## SrCuInS3 in Cmcm
HSE06 results
calculated least direct gap: 1.58 eV
calculated band gap with spin-orbit coupling: 1.58 eV

## FS₂SbSr in No. 129
r2SCAN+rVV10 results
calculated least direct gap: 0.26 eV
calculated band gap with spin-orbit coupling: 0.18 eV

## molybdenum(VI) oxide in No. 191
HSE06 results
calculated least direct gap: 1.65 eV
calculated band gap with spin-orbit coupling: 0.88 eV
experimental value: MoO3 (orthorhombic alpha-MoO3, Pnma): smallest direct gap = 3.2 eV (nanostructure, diffuse reflectance spectroscopy); MoO3 (orthorhombic layered, Pnma): band gap = 3.0 eV

## cesium gallium chloride (CsGaCl₃) in No. 225
HSE06 results
calculated least direct gap: 3.05 eV

## alpha-manganese molybdate in No. 12
PBE results
calculated least direct gap: 1.38 eV

## Mg2(CH2O2N)(BO3) in P21
HSE06 results
calculated least direct gap: 6.15 eV

## CaCuO₇P₂ in No. 14
r2SCAN+U results
calculated least direct gap: 2.58 eV

## CsNaLiSb in R-3m
r2SCAN+rVV10 results
calculated least direct gap: 0.66 eV

## calcium beryllium arsenide (CaBe₂As₂) in No. 164
r2SCANh results
calculated least direct gap: 2.25 eV
calculated band gap with spin-orbit coupling: 1.30 eV
density: 3.92 g/cm³

## Cs5P5Se12 in P-4
r2SCAN+D3 results
calculated least direct gap: 1.91 eV
experimental value: optical gap = 2.17 eV (approximate, absorption edge)

## AgKLiSbSe₄ in No. 82
HSE06 results
calculated least direct gap: 1.56 eV

## Ba₂F₉NTi₂ in No. 13
r2SCANh results
calculated least direct gap: 4.47 eV
density: 4.65 g/cm³

## BaMg3Ga2Ge2O10Cl2 in P-1
HSE06 results
calculated least direct gap: 5.63 eV
density: 4.32 g/cm³

## Cl₃MoSe in No. 15
HSE06 results
calculated least direct gap: 2.69 eV

## barium cadmium sulfide (BaCd₂S₃) in No. 36
r2SCAN+rVV10 results
calculated least direct gap: 2.09 eV

## SrIn2O4 in Pnma, on the r2SCAN structure
HSE06 results
calculated least direct gap: 3.52 eV
experimental value: band gap = 3.6 eV (tunnel structure)

## potassium barium palladium fluoride (KBaPdF₆) in No. 8
HSE06 results
calculated least direct gap: 2.90 eV

## B₂I₈Mn in No. 12
HSE06 results
calculated least direct gap: 3.16 eV
calculated band gap with spin-orbit coupling: 3.08 eV

## magnesium cadmium arsenide (Mg₂CdAs₂) in No. 156
HSE06 results
calculated least direct gap: 0.99 eV
calculated band gap with spin-orbit coupling: 0.90 eV

## C6H16Cl2N2O3 in P21
HSE06 results
calculated least direct gap: 6.41 eV
calculated band gap with spin-orbit coupling: 6.40 eV

## barium tin oxide (Ba₃SnO₅) in No. 140
HSE06 results
calculated least direct gap: 2.90 eV
calculated band gap with spin-orbit coupling: 2.88 eV
calculated least direct gap with spin-orbit coupling: 2.88 eV

## calcium molybdenum sulfide (CaMo₃S₄) in No. 2
HSE06 results
calculated least direct gap: 2.07 eV
calculated band gap with spin-orbit coupling: 1.88 eV

## As₃Cd₅ClO₁₂ in No. 176
r2SCAN results
calculated least direct gap: 1.99 eV

## zinc iron gallium oxide (ZnFeGaO₄) in No. 74
HSE06 results
calculated least direct gap: 3.05 eV